r²SCAN with spin–orbit coupling gives CB electrons in CrZnMg2N4 (I-42m) (remark: The undoped crystal's own electrons and holes change the coefficient by 10 μV/K or more up to 10¹⁸ per cm³ at 900 K, and the second set's often at heavier doping and lower temperature too. Those values hang on the gap, and on giving electrons and holes the same relaxation time. r2SCAN usually makes a gap too narrow. HSE06 gives these bands a gap of 1.91 eV) a S (900 K, doping 1e+18 cm⁻³) of -468 μV/K, a S (900 K, doping 1e+19 cm⁻³) of -473 μV/K, a S (900 K, doping 1e+20 cm⁻³) of -283 μV/K and a S (900 K, doping 1e+21 cm⁻³) of -113 μV/K.
r²SCAN+rVV10 gives C10H14N3O8P (P-1) an electron effective mass along an axis tilted 10 degrees from [111] of 27 mₑ and an electron effective mass along an axis tilted 14 degrees from [1−10] of 47 mₑ.
r²SCAN+rVV10 predicts that Au(001)/Si-terminated La2SiO5(010) has a separation between the metal and substrate slabs of 2.05 Å.
r²SCAN with spin–orbit coupling predicts that RhLi3H4 (Cmcm) (remark: The undoped crystal's own electrons and holes change the coefficient by 10 μV/K or more up to 10¹⁹ per cm³ at 600 K and up to 10²⁰ at 900 K, and the second set's often at heavier doping and lower temperature too. Those values, of which some even have their sign reversed, hang on the gap, and on giving electrons and holes the same relaxation time. r2SCAN usually makes a gap too narrow. HSE06 gives these bands a gap of 1.00 eV) has a thermoelectric power of the undoped crystal parallel to the a axis at 300 K of -120 μV/K, a thermoelectric power of the undoped crystal parallel to the a axis at 600 K of -32 μV/K, a thermoelectric power of the undoped crystal parallel to the a axis at 900 K of -13 μV/K, an intrinsic Seebeck coefficient along the b axis at 300 K of -886 μV/K, an intrinsic Seebeck coefficient along the b axis at 600 K of -481 μV/K and an intrinsic Seebeck coefficient along the b axis at 900 K of -353 μV/K.
r2SCAN gives PdGdH4 (Cmcm) a minimum palladium–hydrogen bond distance d_min of 1.71 Å and a minimum gadolinium–hydrogen bond distance d_min of 2.33 Å.
r2SCAN gives Rh9Y4Ge5 (R-3m) a Ge 4p orbital occupancy per atom of 2.8 and a centre of gravity of the occupied Ge 4p states with respect to the Fermi energy of -4.12 eV.
r2SCAN predicts that LaAgGa (Pmma) has an ε_1 at 633 nm of 0.43 and an imaginary part of the dielectric function at 633 nm of 15.
r²SCAN+rVV10 gives a Cs2HgO2(001)/MgF2(100) stack an interfacial work of separation of 0.15 J/m^2, a minimum atom–atom distance between film and substrate of 3.31 Å and an interface dipole potential of -0.21 eV.
MS2 gives HfTaCu (I4mm) a N(E) within ~0.2 eV of E_F of 1.058 states/eV per atom and a mean magnitude of the group velocity on the Fermi surface of 3.260 10⁵ m/s.
HSE06 predicts that BaCa2V2O8 (R-3) has an electronic dielectric constant of 3.54, a refraction index of 1.88, a birefringence Δn of 0.013, an electronic zero-frequency reflectivity R(0) of 0.093 and an electronic polarizability of 19.4 Å³ per formula unit.
r2SCAN predicts that HfZn4 (Imma) has a shortest Zn–Zn bond length of 2.47 Å and a minimum hafnium–zinc bond distance d_min of 2.81 Å.
r2SCAN gives antiperovskite Sr3SnO (Pm-3m) a mean atomic volume of 27 Å³ per atom.
r²SCAN+rVV10 gives CuH10C10P2O2I (C2) a P 3p orbital occupancy per atom of 3.1, an occupied P 3p band center relative to the valence band maximum of -3.51 eV, an O 2p orbital occupancy per atom of 4.6, an occupied O 2p band center relative to the valence band maximum of -5.84 eV, an I 5p orbital occupancy per atom of 5.5 and an occupied I 5p band center relative to the valence band maximum of -2.17 eV.
r2SCAN predicts that Ca5Au6 (Immm) has a width of the hyperbolic frequency range of 0.00 eV and an absorptive part ε_2 of the interband dielectric function averaged from 800 to 2500 nm of 18.
r2SCAN gives MgHgZn2Se4 (I-42m) a κ_lat along the a axis at 300 K from the phonon Boltzmann equation in r2SCAN of 2.85 W/(m K), a lattice contribution to the thermal conductivity along b at 300 K (Boltzmann transport, r2SCAN meta-GGA) of 2.85 W/(m K), a c-axis phonon thermal conductivity κ_ph at T = 300 K (Boltzmann transport equation, r²SCAN meta-GGA) of 2.36 W/(m K), a mean free path above which phonons carry half of the heat at 300 K (Boltzmann transport, r²SCAN) of 38.5 nm, a lattice contribution to the thermal conductivity at 300 K (directional average, single isotope per element, r2SCAN + BTE) of 2.74 W/(m K) and a proportion of heat-carrying phonon scattering due to four-phonon interactions in an r2SCAN BTE calculation at 300 K of 21.6 %.
r2SCAN gives Zn2Mg2CsP3 (P-4m2) an E_hull of 6 meV per atom, a cohesive energy of 2.78 eV per atom and a mass density of 3.64 g/cm^3.
r²SCAN with hybrid band edges gives the GaN/a-P0.8Dy0.2O1.67N0.42 interface (remark: a learned potential made the glass; this method failed a lab check: barrier for electrons; 4f levels left out) an electron injection barrier of 4.137 eV.
r²SCAN+rVV10 predicts that SnMgCs2S4 (I-4) has an E_hull of 36 meV per atom, a cohesive energy of 3.65 eV per atom, a mass density of 3.59 g/cm^3 and a ΔH_f (incl. SOC) of -1.258 eV per atom.
r²SCAN+rVV10 predicts that cesium monosilicide (I41/acd) has a mass density of 3.66 g/cm^3 and a cohesive energy of 2.99 eV per atom.
r2SCAN gives SrCuAs2O7 (P21/c) a rigidity modulus of 33.1 GPa, an E-modulus of 84.6 GPa, a Poisson ratio (ν) of 0.28, a mass density of 4.60 g/cm^3, a bulk modulus under hydrostatic loading of 62.8 GPa and a universal anisotropy index A^U of 0.59.
r2SCAN predicts that SrVTeO6 (P-31c) has a pressure derivative of the band gap of -2.3 meV/GPa, a computed derivative of the band gap with respect to ln V of 0.21 eV, a computed change in the smallest direct energy gap per unit volumetric strain of 0.20 eV, a d ln μ/d ln V of the magnetic moment μ of 0.18 and a bulk modulus under hydrostatic loading of 92.3 GPa.
HSE06+D3 predicts that RbScSe2O6 (P63mc) has a computed direct band gap of 5.94 eV. In experiments on it, the optical gap is 4.9 eV (298 K, UV-vis diffuse reflectance).
r²SCAN+rVV10 predicts that titanium ditelluride (R-3m) has an unscreened free-electron (Drude) plasma energy of 2.67 eV, a smallest principal value of unscreened ħω_p of 0.81 eV, a lowest-energy plasmon of 5.97 eV, an α_s (opaque sample) of 57 %, a T_vis of a 10 nm film of 47 % and a width of the hyperbolic frequency range of 0.14 eV.
r2SCAN gives Sn8Co2Ba (Cccm) a ⟨V_Bader⟩(Ba) of 28.8 Å³, a ⟨V_Bader⟩(Co) of 14.4 Å³ and a ⟨V_Bader⟩(Sn) of 26.8 Å³.
r2SCAN gives Ti2Co2Pd (P4/mbm) an ε_1 at 633 nm of 3.6 and an imaginary part of the dielectric function at 633 nm of 26.
r2SCAN predicts that Ir4NiCa2P3 (P-4m2) has a C11 of 229 GPa, a C12 of 166 GPa, a C13 of 142 GPa, a C33 of 293 GPa, a C44 of 64.4 GPa and a C66 of 89.6 GPa.
PBEsol predicts that Pd2Ta (Immm) has a lowest optical-branch frequency at the BZ center (negative for an imaginary mode) of 121.8 1/cm, an e-ph coupling constant of 0.420 and an electronic mean free path at T = 300 K of 8.312 nm.
r²SCAN+D3(BJ) predicts that 4Hb-tantalum disulfide has a lowest optical-branch frequency at the BZ center (negative for an imaginary mode) of 19.45 1/cm.
r²SCAN+rVV10 with HSE06 band edges gives a bilayer with PbO on top of SbI3 a conduction band offset (top layer relative to the bottom layer) of 2.12 eV.
HSE06 predicts that Pd replacing Al in 2H-aluminum nitride has a ZPL position for electron capture by a center of charge 0 of 3.09 eV, a relaxation energy for electron capture in charge state 0 of 0.57 eV, an avg. phonon energy (e⁻ capture at q = 0) of 85 meV, a Huang–Rhys factor (lower bound) for electron capture in the 0 charge state of 6.7, a classical electron capture barrier ΔE_b (initial charge 0) of 2.79 eV and an E_em (radiative e⁻ capture, initial charge 0) of 2.52 eV.
MACE-MPA-0 (machine-learned potential) gives ordered MgZr0.25Ti0.75O3 (P-1) a modulus of rigidity (Hill average) of 94.68 GPa, a Young's modulus E in the Hill approximation of 240.9 GPa, a highest Γ-point phonon frequency of the simulation cell of 761.8 1/cm, a Voigt-Reuss-Hill Poisson ratio ν_VRH of 0.272, a polycrystalline longitudinal elastic wave velocity v_l of 8.575 km/s and a S-wave velocity of the polycrystalline material of 4.796 km/s.
r²SCAN+rVV10 with HSE06 band edges gives N replacing Se in AlMgYSe4 (Imma) (Wyckoff position 8h (0, 0.01, 0.75), at the chemical potential limit most favourable to the defect) (remark: further charges may be stable) a defect formation enthalpy with the Fermi energy at midgap of 2.75 eV.